Crystal, Space group, Case, Method, Remark, Result, measured
SiO2, P21/c, -3% biaxial strain in the (001) plane, r2SCAN, doubtful; without LO-TO splitting, top optical phonon 1273 cm⁻¹, unstrained SiO2 (P42/mnm): highest zone-centre phonon 966.2 cm⁻¹ (Raman)
MoN2, P-6m2, -3% biaxial strain in the (0001) plane, OFR2, -, "energy relative to the unstrained cell 37.41 meV/atom; mean in-plane stress, positive in tension -21.74 GPa", -
HfGeMoO6, P42nm, -, r2SCAN+U, -, energy of formation -2.6 eV per atom, -
CaNi35Zn44, P-1, -, r2SCAN, -, shear modulus 43 GPa; Young's modulus 117 GPa, -